Simulation summary

formula, space group, case, experiment, theory, remark, result
BeGaSiBN₄, "I4̄, #82", -, -, DFT-r2SCAN, -, mean atomic volume 8.3 Å³/atom
C₁₈H₁₄N₄, "P1̄, #2", -, -, r2SCAN+rVV10 shifted to the HSE06 gap, -, principal refractive index at 589 nm (45° from a) 1.54; index of refraction at 589 nm for light polarized 45° from the c-axis 1.88; refractive index n at 43° from [010] (λ = 589 nm) 2.41
KBa₂PuO₆, "P2₁/c, #14", -, -, DFT-r2SCAN, -, mean atomic volume 17.7 Å³/atom
La₆SnO₁₂, "R3̄, #148", "V_La[0], 38 atoms per supercell, pure elements as reference", -, SevenNet-0 (machine-learned potential), -, formation energy 13.30 eV
ZnFe(CO₃)₂, "P1̄, #2", -, -, r2SCAN+U, -, E_hull 0.0 meV/atom; volumetric mass density 4.19 g/cc
alpha-GaO(OH), Pnma, -, "formation enthalpy -705.1 kJ/mol, or -1.827 eV/atom (powder, from solubility measurements and heat-capacity entropy)", r2SCAN+rVV10, -, E_f -1.78 eV atom⁻¹
Ra₃CdTa₂O₉, "P3̄m1, #164", -, -, DFT-r2SCAN, -, VB1–VB2 splitting 0.00 eV
Ag₈InGa₄, "C2/m, #12", -, -, DFT-r2SCAN, -, intensity reflection coefficient at 450 nm 73 %; intensity reflection coefficient at 550 nm 79 %; intensity reflection coefficient at 633 nm 80 %; intensity reflection coefficient at 650 nm 80 %
Y4Mg3Pd, P4/mmm, -, -, DFT-r2SCAN, -, principal component of the electric field gradient at the palladium site -3.94 ×10²¹ V/m²; ηQ(Pd) 0.00; size of the Pd NMR quadrupolar coupling CQ 62.9 MHz; highest-frequency Pd NQR line 18.9 MHz
AuSn, Pnma, -, -, DFT-r2SCAN, -, mean force-constant self-term for Au 65 N/m; mean force-constant self-term for Sn 66 N/m
Pt₂Zn₄GaAl, "P6̄m2, #187", -, -, DFT-r2SCAN, -, imaginary part of the interband dielectric function at 0.5 eV 25; imaginary part of the interband dielectric function at 0.75 eV 16; imaginary part of the interband dielectric function at 1 eV 14; imaginary part of the interband dielectric function at 1.25 eV 7.3; imaginary part of the interband dielectric function at 1.5 eV 7.0; imaginary part of the interband dielectric function at 2 eV 16
HfTi3N2, P4mm, -, -, DFT-HSE06, -, E_f -1.27 eV atom⁻¹
MnSb(101̄0)/Si₂CN₄(100) interface, -, -, -, r2SCAN+rVV10, -, shortest distance across the interface 1.94 Å; interfacial dipole -0.790 eV
Au2AgZn, P4/mmm, -, -, PET-MAD-S 1.6 (machine-learned potential), without LO-TO splitting, highest Γ-point phonon frequency 166 1/cm
CaHfS3, Pnma, -, -, DFT-r2SCAN, -, Ca RMS displacement per axis at 298 K 0.113 Å; Hf RMS displacement per axis at 298 K 0.082 Å; S RMS displacement per axis at 298 K 0.094 Å
C₂₈H₁₂F₄N₄O₂S₂, "P1̄, #2", 2 GPa, "C28H12F4N4O2S2 (P-1) at ambient pressure: volume 11.58 Å³/atom (298 K, diffraction)", HSE06+D3, -, mean atomic volume 10.1 Å³/atom
LiCuThSe3, Cmcm, -, -, r2SCAN shifted to the HSE06 gap, -, refractive index extrapolated to infinite wavelength 2.63; high-frequency dielectric constant 6.91; refractive index at 589 nm 2.89; long-wavelength birefringence 0.157; birefringence at a wavelength of 589 nm 0.173; direct absorption onset at α = 1 μm⁻¹ 2.50 eV
Bi₃O₃S, "R3̄, #148", -, -, DFT-r2SCAN, -, incompressibility 30 GPa
Ru₃Al₅, "C2/m, #12", -, -, DFT-r2SCAN, -, "volumetric mass density 6.597 g/cc; ⟨dNN⟩ 2.540 Å; length of lattice vector a 8.926 Å; lattice parameter b 3.121 Å; unit cell dimension c 8.616 Å; ∠(a, c) of the conventional cell 113.2 deg"
C12H14Cl2O4, C2/c, -, -, r2SCAN with spin–orbit coupling, -, spin splitting of the valence band 0.00 meV; valence-band linear Rashba/Dresselhaus spin-splitting coefficient 0.00 eV Å; spin splitting ΔCB 0.00 meV; k-linear conduction-band spin-splitting coefficient 0.00 eV Å
CsKIn₂Pb₂, "P4mm, #99", -, -, DFT (LDA), -, softest optical mode frequency at q = 0 (negative if unstable) 28.93 1/cm
NaLa₂RuO₆, "P2₁/c, #14", -, -, DFT-HSE06, -, high-frequency dielectric constant 4.70; real part of the refractive index 2.17; double refraction 0.064; reflectance in the transparent region below the gap 0.136; optical polarizability 17.6 Å³ per formula unit
CaZrRhAl, "F4̄3m, #216", -, -, vdW-DF-cx, -, mean atomic volume 18.0 Å³/atom
Sr2NbWO5N, Pmmm, -, -, rev-vdW-DF2, -, net magnetization 0.00 μB per atom